Computed values

Q: What does vdW-DF-cx give for monoclinic MoAs23Te12Se24 (space group Pm)?
A: The ΔE_f is -0.09 eV atom⁻¹.

Q: What does r2SCAN give for orthorhombic Ba2Pt2In (space group Immm)?
A: The Im ε_inter at ħω = 0.5 eV is 54, the Im ε_inter at ħω = 0.75 eV is 30, the Im ε_inter at ħω = 1 eV is 20, the Im ε_inter at ħω = 1.25 eV is 17, the Im ε_inter at ħω = 1.5 eV is 17 and the Im ε_inter at ħω = 2 eV is 13.

Q: What does r2SCAN give for diffusion of oxygen-site sulfur via oxygen vacancies in polar orthorhombic HfO2 (q = +2) (remark: this method missed its lab check)?
A: The migration barrier along [0 0 1] is 1.59 eV.

Task: estimate the N12 result for VMnAs (space group P4/nmm).
Answer: density of states within about 0.4 eV of the Fermi energy 0.771 states/eV per atom and highest spin magnetic moment among all atomic sites 0.896 μB

Q: What does r2SCAN+rVV10 give for ZrNCl monolayer supported on RuO2(110)?
A: The work of adhesion W_adh for rigid separation is 0.310 J/m2, the interface distance d is 2.41 angstrom, the WF of the contact is 5.49 eV and the vacuum level shift on adding the 2D layer is -0.0982 eV.

Q: What does r2SCAN give for tetragonal VMn2Co5 (space group I4/mmm)?
A: The interband ε_2 averaged over 800–2500 nm is 36.

Q: What does HSEsol give for CaSnO3 (space group R-3)?
A: The calculated E_g is 4.92 eV.
Experimentally, it has a band gap of 4.4 eV (powder, optical absorption).

Task: estimate the r2SCAN+rVV10 result for triclinic C21H28Cl6O3 (space group P1).
Answer: ⟨q_Bader⟩(C) 0.13 e, ⟨q_Bader⟩(H) 0.07 e, ⟨q_Bader⟩(O) -1.19 e and ⟨q_Bader⟩(Cl) -0.19 e

Task: estimate the a dielectric-dependent hybrid with spin–orbit coupling result for the PbTiO3/AgSbO3 interface, pseudomorphic on AgSbO3(001) (remark: this method failed a lab check: barrier for electrons).
Answer: conduction band step from PbTiO3 to AgSbO3 -1.980 eV

Q: What does r2SCAN give for rhombohedral Be2(BO3)F (space group R-3c)?
A: The E_hull is 0.0 meV/atom, the crystal binding energy relative to isolated atoms is 6.32 eV atom⁻¹ and the density ρ is 2.24 g/cm^3.

Q: What does r2SCAN with HSE06 band edges give for interstitial O in BaAs2O6 (space group C2/c)?
A: The (−/2−) defect level above the top of the valence band is 2.48 eV and the (−/2−) defect level below the bottom of the conduction band is 2.52 eV.

Task: estimate the r2SCAN+rVV10 result for triclinic Cs2Li2GeS4 (space group P-1).
Answer: ΔE_f -1.29 eV atom⁻¹